rutile-type RuO$_{2}$ (+1% biaxial strain in the (001) plane) was studied in GGA-PBEsol, where its V/N equals 10.4 Å³ per atom. In experiments on unstrained RuO2 (P42/mnm), the volume is 10.46 Å³/atom (diffraction).
Pr$_{3}$Al$_{5}$O$_{12}$ (Ia$\bar{3}$d, no. 230) was studied in r²SCAN, where its V/N equals 11.7 Å³ per atom.
Within r2SCAN+rVV10, BaGa$_{2}$SnSe$_{6}$ (C2/c, no. 15) is found to have a V/N of 27.3 Å³ per atom.
Within r2SCAN+D3(BJ), SrGaSiH (P3m1, no. 156) (-1% biaxial strain in the (0001) plane) is found to have a V/N of 18.2 Å³ per atom. When unstrained SrGaSiH (P3m1) is measured, the volume is 19.00 Å³/atom (diffraction).
Pt$_{2}$C$_{2}$O$_{2}$Cl$_{3}$ (P1, no. 1) (no spin) was studied in r2SCAN+D4, where its V/N equals 20.3 Å³ per atom.
Th$_{3}$RuAl$_{5}$ (P$\bar{6}$2m, no. 189) was studied in GGA-PBEsol, where its V/N equals 21.5 Å³ per atom.
Within r²SCAN, LiPt$_{7}$ (Fm$\bar{3}$m, no. 225) is found to have a V/N of 14.8 Å³ per atom. When LiPt7 (Fm-3m) is measured, the volume is 14.41 Å³/atom (diffraction).
HgSCN (C2/m, no. 12) was studied in r2SCAN+D4, where its V/N equals 21.3 Å³ per atom.